According to HSE06+BSE, rhombohedral MnTi3O8 (R-3m) has a binding energy of the lowest direct exciton of 1.085 eV and an energy of the lowest bright exciton of 2.677 eV.

At the G0W0+BSE level, cubic BaF2 (Fm-3m) (-0.8% biaxial strain in the (110) plane) shows a binding energy of the lowest direct exciton of 1.248 eV, an energy of the lowest bright exciton of 8.695 eV and a refractive index at 589 nm with excitons of 1.580. Experimentally, unstrained BaF2 (Fm-3m) has a refractive index of 1.48.

At the HSE06+BSE level, monoclinic NaLiMgCl4 (P2/m) shows a binding energy of the lowest direct exciton of 0.763 eV, an energy of the lowest bright exciton of 6.136 eV and a refractive index at 589 nm with excitons of 1.782.

At the HSE06+BSE level, rhombohedral ZnB2GeO6 (R-3) shows a binding energy of the lowest direct exciton of 0.674 eV, an energy of the lowest bright exciton of 5.569 eV and a refractive index at 589 nm with excitons of 1.879.

According to HSE06+BSE, SiBr4 (C2/c) (at 8 GPa) has a binding energy of the lowest direct exciton of 0.959 eV, an energy of the lowest bright exciton of 4.682 eV and a refractive index at 589 nm with excitons of 2.146.

According to G0W0+BSE, triclinic Ge3PO4F3 (P1) has a binding energy of the lowest direct exciton of 1.296 eV, an energy of the lowest bright exciton of 5.907 eV and a refractive index at 589 nm with excitons of 1.779.

According to HSE06+BSE, rhombohedral KInC2O6 (R-3) has a binding energy of the lowest direct exciton of 2.264 eV, an energy of the lowest bright exciton of 4.927 eV, an onset of strong absorption (10 per μm) of 4.782 eV, a reflectance at 589 nm of 7.089 % and a refractive index at 589 nm of 1.726.

At the HSE06+BSE level, tetragonal Rb2TaSBr5 (I4mm) (in the unit cell of Cs2TaSBr5) shows a binding energy of the lowest direct exciton of 1.555 eV.

According to HSE06+BSE, cubic Ba2SrSO6 (Fm-3m) has a binding energy of the lowest direct exciton of 0.664 eV and a refractive index at 589 nm with excitons of 2.044.

At the HSE06+BSE level, monoclinic Ca2SnF8 (C2/m) ([010]–[001] shear strain: +2.25%) shows a binding energy of the lowest direct exciton of 1.657 eV, an energy of the lowest bright exciton of 5.561 eV and a refractive index at 589 nm with excitons of 1.533.

At the HSE06+BSE level, triclinic C6H6In2F2S4 (P-1) (at p = 1 GPa) shows a binding energy of the lowest direct exciton of 0.857 eV, an energy of the lowest bright exciton of 3.413 eV and a refractive index at 589 nm with excitons of 2.134.

At the HSE06+BSE level, monoclinic Al4SiO8 (C2/m) (biaxial ε∥ = -3.6%, (001) plane) shows a binding energy of the lowest direct exciton of 0.686 eV and a refractive index at 589 nm with excitons of 1.734. Experiment gives unstrained Al4SiO8 (2:1 mullite, Pbam) a refractive index of 1.66 (approximate average index).

At the HSE06+BSE level, tetragonal Y2SeO6 (I-42m) ((110) biaxial strain, ε∥ = -3%, ε⊥ = 0) shows a binding energy of the lowest direct exciton of 1.161 eV and a refractive index at 589 nm with excitons of 1.978.

At the HSE06+BSE level, monoclinic LuCl2Br (C2/m) (remark: doubtful) shows a binding energy of the lowest direct exciton of 1.333 eV, an energy of the lowest bright exciton of 4.684 eV and a refractive index at 589 nm with excitons of 1.974.

According to HSE06+BSE, orthorhombic Ba2CaF6 (Immm) has a binding energy of the lowest direct exciton of 1.191 eV, an energy of the lowest bright exciton of 7.558 eV and a refractive index at 589 nm with excitons of 1.560.

According to HSE06+BSE, rhombohedral Rb3SbF6 (R3) (biaxial ε∥ = +1%, (0001) plane) has a binding energy of the lowest direct exciton of 1.912 eV, an energy of the lowest bright exciton of 3.829 eV and a refractive index at 589 nm with excitons of 1.645.

At the G0W0+BSE level, rhombohedral Li7TaO6 (R3) ((10-10) biaxial strain, ε∥ = +1%, ε⊥ = 0) shows a binding energy of the lowest direct exciton of 1.918 eV, an energy of the lowest bright exciton of 5.577 eV and a refractive index at 589 nm with excitons of 1.876.

At the HSE06+BSE level, cubic Ba2AlNbO6 (Fm-3m) (biaxial ε∥ = +2%, (111) plane) shows a binding energy of the lowest direct exciton of 0.733 eV and a refractive index at 589 nm with excitons of 2.256.

At the HSE06+BSE level, M'-YTaO4 (P2/c) (-1.5% biaxial strain in the (010) plane, other dimensions held) shows a binding energy of the lowest direct exciton of 1.087 eV, an energy of the lowest bright exciton of 5.503 eV and a refractive index at 589 nm with excitons of 2.193.

According to G0W0+BSE, trigonal S (P3221) (at p = 1.5 GPa) has a binding energy of the lowest direct exciton of 0.433 eV and a refractive index at 589 nm with excitons of 2.751. Experiment gives S (orthorhombic, Fddd) at ambient pressure a refractive index of 2.04 (at 589 nm).

According to HSE06+BSE, rhombohedral Na3ScCl6 (R-3) has a binding energy of the lowest direct exciton of 1.990 eV, an energy of the lowest bright exciton of 4.154 eV and a refractive index at 589 nm with excitons of 1.850.

According to HSE06+BSE, trirutile-type MgTa2O6 has a binding energy of the lowest direct exciton of 0.447 eV and a refractive index at 589 nm with excitons of 2.320. Experiment gives it a refractive index of 2.18 (along c, direct focusing in a polarizing microscope).

At the HSE06+BSE level, rhombohedral KHF2 (R-3m) shows a binding energy of the lowest direct exciton of 2.422 eV, an energy of the lowest bright exciton of 6.688 eV and a refractive index at 589 nm with excitons of 1.357. Experiment gives KHF2 (I4/mcm) a refractive index of 1.354 (single crystal, at 589 nm, in the basal plane).

According to G0W0+BSE, Ba3V2O8 (R-3m) (-2% biaxial strain in the (0001) plane) has a binding energy of the lowest direct exciton of 1.938 eV, an energy of the lowest bright exciton of 4.617 eV and a refractive index at 589 nm with excitons of 1.945.